Computed values

rhombohedral In$_{3}$TeSe$_{3}$ (R$\bar{3}$, No. 148), evaluated at temperature T = 300 K
functional: r2SCAN+rVV10
remark: metallic, and in good metals electrons carry most of the heat; the lattice part leaves out scattering by electrons, so may be too high
phononic part of the thermal conductivity for heat flow along the crystallographic a axis: 1.7 W/m-K
phonon thermal conductivity along b: 1.7 W/m-K
κ$_{L}$ along c: 0.57 W/m-K

monoclinic BaAs$_{2}$P (C2/m, No. 12), evaluated at temperature T = 600 K
functional: r2SCAN+rVV10
κ$_{ph}$: 1.1 W/m-K
k$_{L}$ (no isotope scattering): 1.1 W/m-K
lattice thermal conductivity at a grain size of 100 nm: 0.93 W/m-K
thermal diffusivity due to phonons: 0.75 mm²/s
constant-volume volumetric heat capacity ρc_v: 1.52 MJ/(m³ K)
heat-capacity-weighted anharmonic phonon linewidth as a percentage of frequency: 4.0

triclinic MgV$_{5}$O$_{12}$ (P1, No. 1), evaluated at temperature T = 300 K
functional: r2SCAN+U
κ$_{ph}$: 2.2 W/m-K
k$_{L}$ (no isotope scattering): 2.2 W/m-K
lattice thermal conductivity at a grain size of 100 nm: 1.9 W/m-K
thermal diffusivity due to phonons: 0.95 mm²/s
constant-volume volumetric heat capacity ρc_v: 2.27 MJ/(m³ K)
heat-capacity-weighted anharmonic phonon linewidth as a percentage of frequency: 3.6

Ca2Ga2Se2S3 (P-3m1), at 600 K
functional: r2SCAN+rVV10
phononic part of the thermal conductivity for heat flow along the crystallographic a axis: 6.3 W/m-K
phonon thermal conductivity along b: 6.3 W/m-K

rhombohedral RhBO$_{3}$ (R$\bar{3}$c, No. 167), evaluated at temperature T = 600 K
functional: DFT (r2SCAN)
κ$_{ph}$: 27 W/m-K
k$_{L}$ (no isotope scattering): 27 W/m-K
lattice thermal conductivity at a grain size of 100 nm: 16 W/m-K
thermal diffusivity due to phonons: 7.1 mm²/s
constant-volume volumetric heat capacity ρc_v: 3.83 MJ/(m³ K)
heat-capacity-weighted anharmonic phonon linewidth as a percentage of frequency: 1.4

tetragonal MgGa$_{2}$GeN$_{4}$ (I$\bar{4}$2m, No. 121), evaluated at temperature T = 300 K
functional: DFT (r2SCAN)
phononic part of the thermal conductivity for heat flow along the crystallographic a axis: 89 W/m-K
phonon thermal conductivity along b: 89 W/m-K
κ$_{L}$ along c: 90 W/m-K

hexagonal La$_{2}$Si$_{3}$O$_{9}$ (P6$_{3}$/m, No. 176), evaluated at temperature T = 300 K
functional: DFT (r2SCAN)
phononic part of the thermal conductivity for heat flow along the crystallographic a axis: 3.1 W/m-K
phonon thermal conductivity along b: 3.1 W/m-K
κ$_{L}$ along c: 2.9 W/m-K

FeIn2S4 (I-42m), at 300 K
functional: r2SCAN+rVV10
κ$_{ph}$: 7.9 W/m-K
k$_{L}$ (no isotope scattering): 7.9 W/m-K
lattice thermal conductivity at a grain size of 100 nm: 4.0 W/m-K
thermal diffusivity due to phonons: 5.1 mm²/s
constant-volume volumetric heat capacity ρc_v: 1.56 MJ/(m³ K)
heat-capacity-weighted anharmonic phonon linewidth as a percentage of frequency: 1.2
experiment: FeIn2S4 (Fd-3m): thermal conductivity 3.6 W/(m K) (polycrystal, 98% dense, 300 K, PPMS thermal transport option and laser flash)

monoclinic Ba$_{2}$MnO$_{3}$ (C2/c, No. 15), evaluated at temperature T = 300 K
functional: r2SCAN+U
κ$_{ph}$: 1.9 W/m-K
k$_{L}$ (no isotope scattering): 1.9 W/m-K
lattice thermal conductivity at a grain size of 100 nm: 1.5 W/m-K
thermal diffusivity due to phonons: 0.93 mm²/s
constant-volume volumetric heat capacity ρc_v: 2.07 MJ/(m³ K)
heat-capacity-weighted anharmonic phonon linewidth as a percentage of frequency: 3.9

hexagonal CsGdS$_{2}$ (P6$_{3}$/mmc, No. 194), evaluated at temperature T = 600 K
functional: r2SCAN+rVV10
κ$_{ph}$: 1.8 W/m-K
k$_{L}$ (no isotope scattering): 1.8 W/m-K
lattice thermal conductivity at a grain size of 100 nm: 1.4 W/m-K
thermal diffusivity due to phonons: 1.3 mm²/s
constant-volume volumetric heat capacity ρc_v: 1.40 MJ/(m³ K)
heat-capacity-weighted anharmonic phonon linewidth as a percentage of frequency: 3.7

trigonal Ca$_{3}$ZnGe$_{5}$O$_{14}$ (P321, No. 150), evaluated at temperature T = 300 K
functional: DFT (r2SCAN)
phononic part of the thermal conductivity for heat flow along the crystallographic a axis: 1.3 W/m-K
phonon thermal conductivity along b: 1.3 W/m-K
κ$_{L}$ along c: 1.8 W/m-K

tetragonal Zr$_{2}$TiPd$_{4}$Sb$_{4}$ (I$\bar{4}$2m, No. 121), evaluated at temperature T = 600 K
functional: DFT (r2SCAN)
phononic part of the thermal conductivity for heat flow along the crystallographic a axis: 4.1 W/m-K
phonon thermal conductivity along b: 4.1 W/m-K
κ$_{L}$ along c: 3.8 W/m-K

tetragonal RbZn$_{4}$As$_{3}$ (P4/mmm, No. 123), evaluated at temperature T = 300 K
functional: DFT (r2SCAN)
κ$_{ph}$: 1.5 W/m-K
k$_{L}$ (no isotope scattering): 1.5 W/m-K
lattice thermal conductivity at a grain size of 100 nm: 1.3 W/m-K
thermal diffusivity due to phonons: 0.85 mm²/s
constant-volume volumetric heat capacity ρc_v: 1.78 MJ/(m³ K)
heat-capacity-weighted anharmonic phonon linewidth as a percentage of frequency: 6.4
experiment: RbZn4As3 (P4/mmm): thermal conductivity 1.61 W/(m K) (polycrystal, doped, 97% dense, 312 K, less the electrons' part, laser flash)

FeAsTe (P21/c), at 600 K
functional: DFT (r2SCAN)
κ$_{ph}$: 8.5 W/m-K
k$_{L}$ (no isotope scattering): 8.7 W/m-K
lattice thermal conductivity at a grain size of 100 nm: 5.6 W/m-K
thermal diffusivity due to phonons: 3.8 mm²/s
constant-volume volumetric heat capacity ρc_v: 2.26 MJ/(m³ K)
heat-capacity-weighted anharmonic phonon linewidth as a percentage of frequency: 0.81

monoclinic Al$_{3}$CrO$_{6}$ (Pc, No. 7), evaluated at temperature T = 600 K
functional: r2SCAN+U
κ$_{ph}$: 11 W/m-K
k$_{L}$ (no isotope scattering): 11 W/m-K
lattice thermal conductivity at a grain size of 100 nm: 8.2 W/m-K
thermal diffusivity due to phonons: 2.7 mm²/s
constant-volume volumetric heat capacity ρc_v: 4.17 MJ/(m³ K)
heat-capacity-weighted anharmonic phonon linewidth as a percentage of frequency: 1.8

monoclinic Sr$_{4}$Zr$_{4}$O$_{11}$ (Pm, No. 6), evaluated at temperature T = 300 K
functional: DFT (r2SCAN)
phononic part of the thermal conductivity for heat flow along the crystallographic a axis: 2.7 W/m-K
phonon thermal conductivity along b: 2.1 W/m-K
κ$_{L}$ along c: 2.7 W/m-K

patronite vanadium tetrasulphide (C2/c, No. 15), evaluated at temperature T = 600 K
functional: r2SCAN+rVV10
phononic part of the thermal conductivity for heat flow along the crystallographic a axis: 6.5 W/m-K
phonon thermal conductivity along b: 0.58 W/m-K
κ$_{L}$ along c: 0.91 W/m-K

Hf3ZrO8 (P-1), at 600 K
functional: DFT (r2SCAN)
phononic part of the thermal conductivity for heat flow along the crystallographic a axis: 4.8 W/m-K
phonon thermal conductivity along b: 4.3 W/m-K
κ$_{L}$ along c: 5.3 W/m-K

rhombohedral Ga$_{3}$O$_{3}$(AsO$_{4}$) (R3m, No. 160), evaluated at temperature T = 300 K
functional: DFT (r2SCAN)
κ$_{ph}$: 4.9 W/m-K
k$_{L}$ (no isotope scattering): 4.9 W/m-K
lattice thermal conductivity at a grain size of 100 nm: 3.5 W/m-K
thermal diffusivity due to phonons: 1.9 mm²/s
constant-volume volumetric heat capacity ρc_v: 2.60 MJ/(m³ K)
heat-capacity-weighted anharmonic phonon linewidth as a percentage of frequency: 3.3

orthorhombic Mg$_{2}$HgS$_{3}$ (Fdd2, No. 43), evaluated at temperature T = 300 K
functional: DFT (r2SCAN)
κ$_{ph}$: 1.8 W/m-K
k$_{L}$ (no isotope scattering): 1.8 W/m-K
lattice thermal conductivity at a grain size of 100 nm: 1.2 W/m-K
thermal diffusivity due to phonons: 1.1 mm²/s
constant-volume volumetric heat capacity ρc_v: 1.57 MJ/(m³ K)
heat-capacity-weighted anharmonic phonon linewidth as a percentage of frequency: 2.4

triclinic Zr$_{2}$MoO$_{6}$ (P$\bar{1}$, No. 2), evaluated at temperature T = 300 K
functional: r2SCAN+U
κ$_{ph}$: 18 W/m-K
k$_{L}$ (no isotope scattering): 18 W/m-K
lattice thermal conductivity at a grain size of 100 nm: 11 W/m-K
thermal diffusivity due to phonons: 6.4 mm²/s
constant-volume volumetric heat capacity ρc_v: 2.75 MJ/(m³ K)
heat-capacity-weighted anharmonic phonon linewidth as a percentage of frequency: 1.4

trigonal InAl$_{2}$F$_{9}$ (P321, No. 150), evaluated at temperature T = 600 K
functional: DFT (r2SCAN)
phononic part of the thermal conductivity for heat flow along the crystallographic a axis: 2.0 W/m-K
phonon thermal conductivity along b: 2.0 W/m-K
κ$_{L}$ along c: 2.9 W/m-K

tetragonal Sr$_{2}$CoN$_{2}$ (I4/mmm, No. 139), evaluated at temperature T = 300 K
functional: DFT (r2SCAN)
κ$_{ph}$: 7.7 W/m-K
k$_{L}$ (no isotope scattering): 7.8 W/m-K
lattice thermal conductivity at a grain size of 100 nm: 5.6 W/m-K
thermal diffusivity due to phonons: 4.0 mm²/s
constant-volume volumetric heat capacity ρc_v: 1.92 MJ/(m³ K)
heat-capacity-weighted anharmonic phonon linewidth as a percentage of frequency: 1.8

tetragonal BaInAlTe$_{4}$ (P4/nbm, No. 125), evaluated at temperature T = 300 K
functional: r2SCAN+rVV10
phononic part of the thermal conductivity for heat flow along the crystallographic a axis: 1.6 W/m-K
phonon thermal conductivity along b: 1.6 W/m-K
κ$_{L}$ along c: 2.2 W/m-K

hexagonal CaBi$_{4}$Si$_{3}$O$_{13}$ (P6$_{3}$, No. 173), evaluated at temperature T = 300 K
functional: DFT (r2SCAN)
κ$_{ph}$: 1.0 W/m-K
k$_{L}$ (no isotope scattering): 1.0 W/m-K
lattice thermal conductivity at a grain size of 100 nm: 0.97 W/m-K
thermal diffusivity due to phonons: 0.44 mm²/s
constant-volume volumetric heat capacity ρc_v: 2.27 MJ/(m³ K)
heat-capacity-weighted anharmonic phonon linewidth as a percentage of frequency: 6.8

beryl (Be$_{3}$Al$_{2}$Si$_{6}$O$_{18}$), evaluated at temperature T = 300 K
functional: DFT (r2SCAN)
phononic part of the thermal conductivity for heat flow along the crystallographic a axis: 15 W/m-K
phonon thermal conductivity along b: 15 W/m-K
κ$_{L}$ along c: 20 W/m-K
experiment: thermal conductivity 0.0431 W/(cm K), or 4.31 W/(m K) (beryl, single crystal, in the basal plane, 318.6 K, aquamarine variety), thermal conductivity 5.5 W/(m K) (beryl, single crystal, along c, 311 K, natural aquamarine)

La3BeVS7 (P63), at 600 K
functional: DFT (r2SCAN)
phononic part of the thermal conductivity for heat flow along the crystallographic a axis: 0.77 W/m-K
phonon thermal conductivity along b: 0.77 W/m-K
κ$_{L}$ along c: 1.4 W/m-K

orthorhombic K$_{2}$SnO$_{3}$ (potassium metastannate) (Pnma, No. 62), evaluated at temperature T = 300 K
functional: DFT (r2SCAN)
phononic part of the thermal conductivity for heat flow along the crystallographic a axis: 2.3 W/m-K
phonon thermal conductivity along b: 1.1 W/m-K
κ$_{L}$ along c: 0.94 W/m-K

monoclinic InIrO$_{4}$ (P2/c, No. 13), evaluated at temperature T = 600 K
functional: DFT (r2SCAN)
phononic part of the thermal conductivity for heat flow along the crystallographic a axis: 5.4 W/m-K
phonon thermal conductivity along b: 5.1 W/m-K
κ$_{L}$ along c: 8.0 W/m-K

YSc(AsO4)2 (I-4m2), at 300 K
functional: DFT (r2SCAN)
phononic part of the thermal conductivity for heat flow along the crystallographic a axis: 6.6 W/m-K
phonon thermal conductivity along b: 6.6 W/m-K
κ$_{L}$ along c: 8.2 W/m-K

hexagonal Ca$_{3}$V$_{2}$O$_{3}$S$_{4}$ (P6$_{3}$, No. 173), evaluated at temperature T = 600 K
functional: DFT (r2SCAN)
κ$_{ph}$: 0.99 W/m-K
k$_{L}$ (no isotope scattering): 0.99 W/m-K
lattice thermal conductivity at a grain size of 100 nm: 0.94 W/m-K
thermal diffusivity due to phonons: 0.45 mm²/s
constant-volume volumetric heat capacity ρc_v: 2.21 MJ/(m³ K)
heat-capacity-weighted anharmonic phonon linewidth as a percentage of frequency: 6.7

triclinic Ba$_{2}$Cu$_{2}$NiF$_{12}$ (P$\bar{1}$, No. 2), evaluated at temperature T = 300 K
functional: r2SCAN+U
κ$_{ph}$: 1.9 W/m-K
k$_{L}$ (no isotope scattering): 1.9 W/m-K
lattice thermal conductivity at a grain size of 100 nm: 1.6 W/m-K
thermal diffusivity due to phonons: 0.70 mm²/s
constant-volume volumetric heat capacity ρc_v: 2.70 MJ/(m³ K)
heat-capacity-weighted anharmonic phonon linewidth as a percentage of frequency: 2.9